r2SCAN meta-GGA gives CuAuGa (P42/mmc) an interband contribution to ε_2 at 3 eV of 7.8 and an interband contribution to ε_2 at 5 eV of 4.9. r2SCAN+U predicts that O₁₀Pb₂Se₃V (P2₁/c) has a μ_V of 0.74 Bohr magnetons. r2SCAN meta-GGA gives CoInIrZr (F4̄3m) a Drude plasma energy ħΩ_p of 3.40 eV, a v_F,rms of 4.91 ×10⁵ m/s and a ρ_0λ product of 21.5 ×10⁻¹⁶ Ω m². r2SCAN meta-GGA gives Al₃Np (Pm3̄m) a DOS at E_F with SOC of 0.50 per eV per atom. r2SCAN + spin-orbit coupling gives Cu2GaAlS4 (I-42m) an intrinsic electrical conductivity divided by the relaxation time at 900 K of 0.0024 ×10¹⁸ per Ω m s. r2SCAN with HSE06 band edges gives Mg on Y's site in Y4Hf3O12 (P-1) (site 2i at 0.11 0.13 0.4) an unpaired-electron count n_unp at a net charge of +1 of 0.00, an unpaired-electron count n_unp at a net charge of 0 of 1 and an unpaired-electron count n_unp at a net charge of -1 of 0.00. r2SCAN meta-GGA predicts that AEL-type AlO₄P has a cell volume per atom of 18 Å³/atom. When AlO4P (P3121) is measured, the volume is 12.89 Å³/atom (diffraction). HSE06 hybrid DFT gives AlCl₇Se (P1) a computed smallest direct band-gap energy E_g,dir of 4.11 eV and a computed fundamental gap including spin–orbit effects of 4.04 eV. HSEsol predicts that CCaFe (P4/nmm) has a computed energy gap of 0.0 eV. DFT (PBEsol) gives Ta3Tl (P4/mmm) (remark: without LO-TO splitting) a highest-frequency Γ mode without LO–TO splitting of 183 cm-1. r2SCAN+rVV10 predicts that P6/mmm AlB2(10-11) on F-43m InP(111)A, fit 4 has a minimum atom–atom distance between film and substrate of 1.90 Å and an interfacial dipole of -0.464 eV. SevenNet-0 (machine-learned potential) predicts that Ag₃Al₂GaSe₆ (C2) has a cell volume per atom of 26 Å³/atom. r2SCAN meta-GGA gives Cs2CaCl4 (I4/mmm) an E_f of -2.5 eV/atom. r2SCAN with HSE06 band edges gives Cl on O's site in Hf3TiO8 (P-1) (site 2i at 0.43 0.66 0.92) (remark: further charges may be stable) a (+1/0) thermodynamic transition level above the valence band edge of 3.68 eV and a (+1/0) thermodynamic transition level below the conduction band edge of 0.90 eV. r2SCAN with HSE06 band edges predicts that scandium-site vanadium in Ga₇N₈Sc (Cm) (remark: further charges may be stable) has a zero-phonon line for hole capture in charge state +1 of 1.70 eV, a lattice reorganization energy λ (h⁺ capture, initial q = +1) of 0.55 eV, a ⟨ħω⟩ (h⁺ capture, initial q = +1) of 81 meV, a lower bound on the HR factor for hole capture at charge +1 of 6.8, a classical hole capture barrier from the configuration coordinate diagram (initial charge +1) of 0.60 eV and a peak photon energy emitted if hole capture by the +1 charge state is radiative of 1.15 eV. AM05 predicts that B₆Ca (Pm3̄m) has an a-axis length of 4.128 Å. As measured, it has a = 4.15 Å (B6Ca type (D21)). GAM predicts that GeInLiS₄ (I4̄) has a computed smallest direct gap of 2.791 eV. r2SCAN meta-GGA gives NiPt₂Sc₃Sn₃ (P6̄2m) a bare intraband plasma frequency ħω_p of 3.23 eV, a lowest of the three principal unscreened plasma energies of 1.31 eV, a lowest bulk plasmon energy of 14.12 eV, a solar-weighted absorptance of an optically thick sample of 45 %, a daylight transmission at 10 nm thickness of 22 % and a width of the hyperbolic region of 0.21 eV. r2SCAN meta-GGA gives BaGa₂O₄ (Cmc2₁) an E_f of -2.5 eV/atom. r2SCAN and r2SCAN+rVV10 predicts that NdRbS₂ (R3̄m) has an electronic dielectric constant of 4.54, an ε_ionic of 7.36, an index of refraction of 2.13, a birefringence δ of 0.253, a reflectance in the transparent region below the gap of 0.131 and a clamped-ion polarisability of 15.0 Å³ per formula unit. HSE06 hybrid DFT gives Ag₃F₆Sr (Cmmm) a computed smallest direct band-gap energy E_g,dir of 1.43 eV. r2SCAN meta-GGA gives AgI3O8 (Pnc2) a hole mass along the a-axis of 7.8 m₀, a hole eff. mass (c direction) of 26 m₀ and a b-axis hole mass m_h,b of 28 m₀. r2SCAN meta-GGA predicts that wolframite-type MgO₄W has an ε(0) of 13. Measurements on it find a static permittivity of 18 (298 K, eps11 component, 5-500 kHz). PET-OMat-S (machine-learned potential) gives Ni₂Pd₂V (C2/m) a lowest Γ-point phonon frequency excluding acoustic modes (imaginary reported as negative) of 149.8 cm-1.